- AgAu4I3Br2 (space group C2221): HSEsol (remark: without LO-TO splitting) highest optical phonon frequency at Γ 232 cm-1
- Sc3GaN4 (space group Cmmm): PET-OMAD-S (machine-learned potential) (remark: without LO-TO splitting) highest optical phonon frequency at Γ 673 cm-1
- Cd$_{3}$Be$_{2}$SSe$_{4}$ (space group I-4m2): DFT-r2SCAN (remark: without LO-TO splitting) highest optical phonon frequency at Γ 508 cm-1
- MgLaON (space group Pca2$_{1}$): DFT-r2SCAN (remark: without LO-TO splitting) highest optical phonon frequency at Γ 586 cm-1
- cobalt bismuth oxide CoBi$_{2}$O$_{6}$ (space group P-31m): DFT-r2SCAN (remark: without LO-TO splitting) highest optical phonon frequency at Γ 510 cm-1
- Ge$_{4}$Si$_{3}$C (space group Pm), -2.4% equibiaxial strain in (100): PET-OMat-S (machine-learned potential) (remark: without LO-TO splitting) highest optical phonon frequency at Γ 581 cm-1
- lanthanum gallium cobalt oxide La$_{2}$GaCoO$_{6}$ (space group R-3), constrained to the La$_{2}$InGaO$_{6}$ lattice: DFT-r2SCAN (remark: without LO-TO splitting) highest optical phonon frequency at Γ 593 cm-1
- Sr3Al3N5 (space group P-1): DFT-r2SCAN (remark: without LO-TO splitting) highest optical phonon frequency at Γ 794 cm-1
- Bi14O16(SeO4)5 (space group C2): DFT-r2SCAN (remark: without LO-TO splitting) highest optical phonon frequency at Γ 869 cm-1
- Au2Ag6Sb (space group Immm): PET-MAD-S 1.6 (machine-learned potential) (remark: without LO-TO splitting) highest optical phonon frequency at Γ 148 cm-1
- Tl$_{2}$Al$_{2}$SSe$_{3}$ (space group P3m1): PET-OMAD-S (machine-learned potential) (remark: without LO-TO splitting) highest optical phonon frequency at Γ 385 cm-1
- Sc2Se3 (space group R-3m): DFT (LDA) (remark: without LO-TO splitting) highest optical phonon frequency at Γ 295 cm-1
- titanium niobium carbide TiNb$_{2}$C$_{2}$ (space group Immm): DFT-HSE06 (remark: without LO-TO splitting) highest optical phonon frequency at Γ 660 cm-1
- Fe$_{2}$Mn$_{2}$YLaP$_{4}$ (space group C222): DFT-PBEsol (remark: without LO-TO splitting) highest optical phonon frequency at Γ 438 cm-1
- intermetallic Ag$_{4}$Cu$_{2}$Ga (space group I4/mmm): DFT-PBEsol (remark: without LO-TO splitting) highest optical phonon frequency at Γ 222 cm-1
- intermetallic FeCo$_{4}$Ni (space group P6/mmm): rVV10 (remark: without LO-TO splitting) highest optical phonon frequency at Γ 297 cm-1
- Cr2MoFe (space group Fm-3m), on the lattice of V2MoFe: DFT-r2SCAN (remark: doubtful; without LO-TO splitting) highest optical phonon frequency at Γ 256 cm-1
- Cd3Hg2SeTe4 (space group R3m), -2.4% biaxial strain in the (10-10) plane: DFT-r2SCAN (remark: without LO-TO splitting) highest optical phonon frequency at Γ 170 cm-1
- KLa2NbO6 (space group C2/m), +3% biaxial strain in the (010) plane: Hartree-Fock (remark: without LO-TO splitting) highest optical phonon frequency at Γ 851 cm-1
- SrCu2Ga2 (space group P4/nmm): DFT-r2SCAN (remark: without LO-TO splitting) highest optical phonon frequency at Γ 204 cm-1
- barium lanthanum indium sulfide BaLaInS$_{4}$ (space group P2$_{1}$/m): r2SCAN+rVV10 (remark: has imaginary modes; without LO-TO splitting) highest optical phonon frequency at Γ 365 cm-1
- intermetallic YFe$_{2}$Zn (space group R3m): PET-OMat-S (machine-learned potential) (remark: without LO-TO splitting) highest optical phonon frequency at Γ 264 cm-1
- LiN$_{3}$·H$_{2}$O (space group P6$_{3}$/mcm): DFT-r2SCAN (remark: has imaginary modes; without LO-TO splitting) highest optical phonon frequency at Γ 3549 cm-1
- HfNb2Ru3N6 (space group P312): DFT-PBEsol (remark: without LO-TO splitting) highest optical phonon frequency at Γ 634 cm-1
- fluorite-type AmO$_{2}$, +0.75% equibiaxial strain in (001): DFT-r2SCAN (remark: without LO-TO splitting) highest optical phonon frequency at Γ 446 cm-1
- calcium zinc silicide CaZn$_{2}$Si$_{2}$ (space group P6$_{3}$/mmc): PET-OMAD-S (machine-learned potential) (remark: without LO-TO splitting) highest optical phonon frequency at Γ 305 cm-1
- HfRb$_{2}$BrCl$_{5}$ (space group I4mm): r2SCAN+rVV10 (remark: without LO-TO splitting) highest optical phonon frequency at Γ 330 cm-1
- cobalt platinum fluoride CoPtF$_{6}$ (space group P-31c): MACE-MPA-0 (machine-learned potential) (remark: without LO-TO splitting) highest optical phonon frequency at Γ 569 cm-1
- MnPS$_{3}$ (space group P-31m): r2SCAN+rVV10 (remark: without LO-TO splitting) highest optical phonon frequency at Γ 569 cm-1; vs measured: MnPS3 (monoclinic layered, C2/m): highest zone-centre phonon = 580.2 cm⁻¹ (single crystal, 300 K, Raman)
- barium iron nitride Ba$_{2}$Fe$_{2}$N$_{3}$ (space group Cmce): DFT-r2SCAN (remark: has imaginary modes; without LO-TO splitting) highest optical phonon frequency at Γ 743 cm-1
- HfGeN$_{2}$O (space group I4mm): DFT-PBEsol (remark: without LO-TO splitting) highest optical phonon frequency at Γ 864 cm-1
- sodium lithium aluminum selenide NaLiAl$_{2}$Se$_{4}$ (space group I-4): DFT-r2SCAN (remark: without LO-TO splitting) highest optical phonon frequency at Γ 377 cm-1